DFT results

We ran MACE-MPA-0 (machine-learned potential) on La2Ni2In in P4/mbm and found that its volume per atom is 23 A^3/atom.
When Ga7 Ni3 in Im-3m is calculated with DFT (r2SCAN), the ω<sub>p</sub> is 4.9 eV, the ⟨v_F²⟩^(1/2) is 0.83 ×10⁶ m/s, the ω<sub>log</sub> is 13 meV, the λ-weighted rms phonon frequency √⟨ω²⟩ is 16 meV, the product λ⟨ω²⟩ of electron-phonon coupling strength and mean-square phonon energy is 86 meV² and the phonon energy at which the cumulative electron-phonon coupling λ(ω) reaches half its total is 13 meV.
When Pr1 Se6 Tl3 Tm2 in C2/m is calculated with r²SCAN+rVV10, the shortest Tm–Se distance is 2.83 Å, the shortest Pr–Se distance is 2.96 Å and the shortest Tl–Se distance is 3.23 Å.
We ran hybrid DFT (HSE06) on Sc1 Te1 in P6<sub>3</sub>/mmc (biaxial ε<sub>∥</sub> = +1%, (0001) plane) and found that its volume per atom is 25 A^3/atom. As measured, unstrained Sc1 Te1 (P63/mmc) has a volume of 24.71 Å³/atom (293 K, diffraction).
We ran r²SCAN+rVV10 on C<sub>12</sub>H<sub>15</sub>ClN<sub>2</sub>O<sub>2</sub>S in P-1 and found that its principal EFG component V<sub>zz</sub> at the S site is -23.3 ×10²¹ V/m², its sulfur electric field gradient (EFG) asymmetry parameter is 0.79, its size of the S NMR quadrupolar coupling C<sub>Q</sub> is 39.1 MHz, its highest nuclear quadrupole resonance frequency of sulfur is 21.5 MHz, its principal EFG component V<sub>zz</sub> at the Cl site is 33.7 ×10²¹ V/m² and its chlorine electric field gradient (EFG) asymmetry parameter is 0.12.
When p-type carriers in wolframite-type MgMoO<sub>4</sub> in P2/c is calculated with HSE06 + SOC, the thermopower at 600 K for a doping level of 1e+18 cm⁻³ is 812 μV K⁻¹, the thermopower at 600 K for a doping level of 1e+19 cm⁻³ is 613 μV K⁻¹, the thermopower at 600 K for a doping level of 1e+20 cm⁻³ is 415 μV K⁻¹ and the thermopower at 600 K for a doping level of 1e+21 cm⁻³ is 220 μV K⁻¹.
When the (001) Re4 Si2 Y1 surface in P4<sub>2</sub>/mnm (t<sub>film</sub> = 8.2 Å) is calculated with DFT (r2SCAN), the surface formation energy is 2.9 J/m^2.
When electrons in BaSnF6 in R-3 is calculated with HSE06 + SOC, the peak thermoelectric power factor per relaxation time at 300 K is 3.2 ×10¹⁰ W/(m K² s), the peak thermoelectric power factor per relaxation time at 600 K is 8.8 ×10¹⁰ W/(m K² s) and the peak thermoelectric power factor per relaxation time at 900 K is 15 ×10¹⁰ W/(m K² s).
We ran r²SCAN+rVV10 on Au1 In1 Te2 in Pbcn and found that its density of states effective mass of holes is 1.9 m₀, its valence-band effective DOS at 300 K is 6.8e+19 cm⁻³ and its valence-band separation E<sub>v1</sub> − E<sub>v2</sub> is 0.00 eV.
We ran DFT (r2SCAN) on Gd1 O16 P4 Y3 in Cm and found that its C11 is 279 GPa, its C12 is 60.2 GPa, its C13 is 136 GPa, its C22 is 273 GPa, its C23 is 69.6 GPa and its C33 is 293 GPa.
When Cr1 Fe2 Se4 in P-1 is calculated with DFT (r2SCAN), the energy above the hull (EAH) is 90 meV/atom, the cohesive energy is 3.76 eV per atom and the theoretical density is 5.78 g/cm³.
We ran r²SCAN+rVV10 on LaAuOSe in P21 and found that its a-axis electron effective mass is 0.42 m₀, its conduction-band effective mass along b is 0.96 m₀ and its m<sub>e</sub>* (⊥ ab) is 5.5 m₀.
When As1 I1 Li6 O5 in F-43m is calculated with DFT (r2SCAN), the shortest As–O distance is 1.69 Å, the shortest Li–O distance is 1.99 Å and the shortest Li–I distance is 3.03 Å.
We ran DFT (r2SCAN) on Co5 Mn3 in Cmmm and found that its D(E<sub>F</sub>) is 0.41 per eV per atom.
When SrCa3Sn4O12 in Pm is calculated with hybrid DFT (HSE06), the high-frequency relative permittivity is 3.77, the refraction index is 1.94, the birefringence Δn is 0.007, the reflectance R (hν < E<sub>g</sub>) is 0.103 and the α<sub>e</sub> is 28.9 Å³ per formula unit.
We ran r²SCAN+rVV10 with HSE06 band edges on cubic beryllium sulfide (100)/cubic barium oxide (100) and found that its valence band offset ΔE<sub>v</sub> (positive if lower in BaO) is -0.954 eV and its conduction band offset ΔE<sub>c</sub> (positive if lower in BaO) is -0.102 eV.
We ran DFT (r2SCAN) on Ba1 Ga2 Ge1 O6 in R-3 and found that its volume per atom is 14 A^3/atom.
When Ag1 Cu1 Ge1 Hg1 Te4 in I-4 is calculated with DFT (r2SCAN), the E<sub>f</sub> is -0.1 eV per atom.
When PdZnAl3 in Cmce is calculated with DFT (r2SCAN), the shortest Pd–Al distance is 2.48 Å and the shortest Zn–Al distance is 2.69 Å.
When a neutral Sb vacancy in Ca2Pd3Sb4 in I4/mmm (Sb-rich) is calculated with DFT (r2SCAN), the energy of formation is 0.8 eV.
We ran DFT (r2SCAN) on titanite-type CaGe2O5 in C2/c (at 300 K) and found that its wavenumber below which vibrational modes carry 50% of the heat current is 75 cm^-1 and its wavenumber below which vibrational modes carry 90% of the heat current is 236 cm^-1.
When TlBeB3O6 in Pna21 is calculated with DFT (r2SCAN), the volume per atom is 12 A^3/atom.
When Ni4Sn5Ge3 in P-43m (+1.6% uniaxial strain along [001]) is calculated with DFT (PBEsol), the lowest zone-center optical phonon frequency (negative if imaginary) is 55.75 cm^-1.
We ran r²SCAN with HSE06 band edges on the point defect F<sub>O</sub> in Al4 O8 Ti1 in C2/m (Wyckoff 4i, at 0.17 0 0.23 in direct coordinates) (remark: further charges may be stable; Its formation energy is below zero at every Fermi level, so either the crystal takes up this defect in bulk, or a competing phase that would limit it isn't listed) and found that its (1+/0) CTL above the VBM is 3.26 eV and its (1+/0) CTL below the CBM is 0.92 eV.
When the (011) surface of GeTe3 in P1 is calculated with r²SCAN+rVV10, the surface formation energy is 0.3 J/m^2.
We ran DFT (r2SCAN) on largely disordered barium/a-Al<sub>2</sub>O<sub>3</sub>, interfacial oxygen 7 nm⁻² (remark: a learned potential made the glass) and found that its electrode work function (WF) after interface cleavage is 2.537 eV.
We ran r²SCAN+rVV10 on Al1 Ni5 Se2 in I4/mmm and found that its E<sub>f</sub> is -0.4 eV per atom.
We ran r²SCAN+rVV10 on the (10-12) surface of Hf4GeN3 in P63/mmc and found that its surface formation energy is 2.3 J/m^2.
We ran DFT (r2SCAN) on B2 YbCd and found that its magnetization M is 0.0 μ_B/atom.
We ran r²SCAN shifted to the HSE06 gap on PbVTeO6 in P-31c and found that its refractive index perpendicular to the c axis at 589 nm is 2.22 and its c-axis refractive index at 589 nm is 2.14.
We ran DFT (r2SCAN) on Ru7 Sb6 Yb4 in Im-3m and found that its saturation magnetic polarisation J<sub>s</sub> is 0.13 T and its spin polarization at the Fermi level is -51 %.
We ran DFT (r2SCAN) on Al6 Ge4 La2 Pt1 in R-3m and found that its magnetization M is 0.0 μ_B/atom.